Computed values

- SiGe(110) contacted by CaSi: r²SCAN interface energy per unit area 0.552 J m-2
- Fm-3m Au(111) on C2/c GdNbO4(22-1), fit 3: r2SCAN+rVV10 with HSE06 band edges (remark: this method failed a lab check: a barrier's change between two metals on one substrate; 4f levels left out) n-type Schottky barrier 2.12 eV, p-type Schottky barrier 3.07 eV
- antimony(V) oxide (space group Fdd2, No. 43), +2% biaxial strain in (001), no Poisson relaxation: r²SCAN E_strain 6.801 meV per atom, average in-plane normal stress (+ tensile, − compressive) 3.755 GPa
- HgCd4SeTe4(010) surface (space group Cm, No. 8), thickness t = 6.8 Å: PBEsol surface EA 3.90 eV
- SrLaGaO4 (space group I4mm), Mg on La's site: HSE06 (remark: further charges may be stable) (0/−1) CTL above the VBM 1.30 eV, (0/−1) CTL below the CBM 3.48 eV
- CuSbS3 (space group R-3, No. 148): r2SCAN+rVV10 layer exfoliation energy 20.8 meV/Å^2, E_exfol/atom 71 meV per atom, IE (monolayer) 5.93 eV, electron affinity of an isolated layer 5.31 eV
- film of tetragonal Zr3Si(110) on cubic AlP(110): r2SCAN+rVV10 (remark: this method failed a lab check: work of separation) ideal work of separation (W_sep) 2.74 J m-2
- Zn5Pd6 (space group Immm, No. 71): r²SCAN orbital-resolved DOS at E_F for Pd 4d (eV⁻¹ per Pd atom) 0.11, orbital-resolved DOS at E_F for Zn 3d (eV⁻¹ per Zn atom) 0.006
- chalcopyrite CuInS2 (space group I-42d): HSE06 ΔH_f -0.64 eV per atom [experimental value: formation enthalpy = -221.7 kJ/mol]
- perrhenyl fluoride (space group P2/c, No. 13), 300 K: r2SCAN+rVV10 median free path of the heat carriers 11 nm, median speed of heat-carrying phonons 1.7 km/s, median heat-carrier lifetime 8.1 ps
- GaBeTlCl4 (space group P21/m, No. 11): r2SCAN+rVV10 m_h* (6° from a) 0.54 m_0, m_h at 6° to the (001) plane normal 2.9 m_0, hole effective mass along the b axis 5.2 m_0
- BaSrZnF6 (space group Imm2): r²SCAN theoretical density 4.889 g cm⁻³, mean NN distance 2.269 Å, lattice parameter along the a axis 4.163 Å, b lattice parameter 5.707 Å, cell parameter along the c axis 11.56 Å, mean bond length between the Zn site and its 8 nearest neighbours 2.277 Å
- a-Ge39S61: r2SCAN with HSE06's shift (remark: a learned potential made the glass; this method failed a lab check: Tauc gap, between like materials) calculated optical band gap E_g from the Tauc plot 2.106 eV
- Cu2Zn3 (space group R-3m): PET-MAD-S 1.6 (machine-learned potential) volume per atom 12.7 Å³ per atom
- monolayer InSe/Mo(110): r2SCAN+rVV10 with HSE06 band edges (remark: the sheet didn't stay whole; this method failed a lab check: a barrier's change between two contacts, against spectra) n-type Schottky barrier 0.947 eV, p-type Schottky barrier 1.465 eV
- In6TlNa2 (space group R-3m, No. 166): r²SCAN perceptual lightness L* 90, CIELAB a* 2, b* (CIELAB color) 2, chroma C* 3
- α-titanium (space group P63/mmc, No. 194): optB86b-vdW lattice parameter along the a axis 2.911 Å, cell parameter along the c axis 4.608 Å [experimental value: a = 2.95, c = 4.68 Å (hcp (α), 293 K, X-ray diffraction)]
- film of tetragonal Y2Ge2O7(100) on hexagonal SrIn2P2(0001): r2SCAN+rVV10 closest atomic contact across the interface 2.04 Å
- Y8Ge3Te4S (space group R-3m, No. 166): r2SCAN+rVV10 ħω_p (intraband, unscreened) 3.27 eV, minimum principal-axis bare plasma energy ħω_p,min 2.93 eV, energy of the lowest-lying plasmon 0.93 eV, photon-energy span of the clear window above the plasmon 0.00 eV, absorptance averaged over the solar spectrum in the opaque limit 63 %, luminous transmittance T_lum for a 10 nm thin film 43 %
- AgIrCaBaN (space group Imma, No. 74): r²SCAN wavenumber of the lowest-lying optical phonon at the Brillouin zone centre (negative if imaginary) 14.22 cm⁻¹
- ThBr3Cl (space group C2/m, No. 12): r2SCAN+rVV10 shifted to the HSE06 gap direct optical absorption onset E_onset at 1 μm⁻¹ 4.57 eV, calculated offset of the absorption onset above the band gap 0.35 eV, direct optical absorption onset E_onset at 10 μm⁻¹ 4.79 eV, absorption coefficient at 589 nm from direct transitions 0.00 per μm, ideal solar conversion efficiency of a 0.5 micron thick PV cell without phonon-assisted absorption 0.0 %
- Cu2AgCs3Cl8 (space group C2/m, No. 12): r2SCAN+U+rVV10 total magnetic moment per atom 0.00 Bohr magnetons per atom
- NpLa3K4Te8 (space group R-3m, No. 166): r2SCAN+rVV10 effective density of states for holes at room temperature 4.2e+19 per cm³, energy offset ΔE to the next same-spin valence band 0.00 eV, absolute energy difference between the majority- and minority-spin VBMs 0.63 eV
- TlIBr2 (space group R-3m, No. 166): r2SCAN+rVV10 mean atoms-in-molecules (AIM) charge on Tl 0.70 e, mean atoms-in-molecules (AIM) charge on I 0.22 e, mean atoms-in-molecules (AIM) charge on Br -0.46 e